DFT results

CsF5Hf (space group #35) was studied in r2SCAN meta-GGA, where its high-frequency dielectric constant equals 2.30, its lowest zone-center optical phonon frequency equals -66 1/cm and its ω_max(Γ) with LO–TO splitting equals 639 1/cm. Within PBE+D3(BJ), α-CaF2 is found to have a theoretical band gap of 7.41 eV. Experiment gives it a band gap of 12.0 eV (fluorite). Within DFT-LDA, a sheet of PtS2 (space group P-3m1) (1 layer) is found to have a cleaving energy of 0.35 J m⁻². MgSc (space group #221) (in the unit cell of CeMg) was studied in PET-OMat-S (machine-learned potential), where its bulk modulus K equals 25 GPa. Ca3S2Se (space group #164) was studied in HSE06 hybrid DFT, where its theoretical E_g (direct) equals 3.93 eV. BeCuO5Ra3 (space group #11) was studied in r2SCAN meta-GGA, where its density equals 7.16 g/cm3, its energy relative to the most stable decomposition products equals 17 meV per atom and its cohesive energy E_c equals 4.93 eV/atom. AsCsZn (space group #12) was studied in an independent-particle absorption spectrum (r2SCAN+rVV10, shifted to HSE06's gap), where its birefringence (λ = 589 nm) equals 1.082, its real part of the complex refractive index at 589 nm equals 3.06 and its theoretical absorption onset offset E_onset − E_g equals 0.20 eV. CSi (space group #156) (under uniaxial strain of -1% in the [1-100] direction) was studied in GFN1-xTB (tight binding), where its cell volume per atom equals 11.5 Å³/atom. Measurements on unstrained CSi (24-layer polytype, R3m) find a volume of 10.37 Å³/atom (diffraction). B2 MgAg (space group Pm-3m) (+4.5% biaxial strain in the (001) plane, other dimensions held) was studied in r2SCAN meta-GGA, where its D(E) averaged from about 0.2 eV below to about 0.2 eV above E_F equals 0.279 states/eV per atom, its mean Fermi speed equals 12.98 10⁵ m/s, its polarization-averaged intraband plasma energy equals 8.397 eV, its ħω_p,ab equals 8.415 eV, its intraband plasma frequency ω_p (E ∥ c) equals 8.360 eV and its directionally averaged resistivity–mean free path product equals 9.620 10⁻¹⁶ Ω m². Within r2SCAN+D3, F3Sb (space group #62) is found to have a formation energy from the elements of -2.49 eV/atom. As measured, F3Sb (orthorhombic, Ama2) has a formation enthalpy of -915.5 kJ/mol (298 K). CeHN (space group #129) was studied in r2SCAN meta-GGA, where its formation energy from the elements equals -1.17 eV/atom. kappa-AlCCo3 was studied in r2SCAN meta-GGA, where its bulk modulus K equals 224 GPa.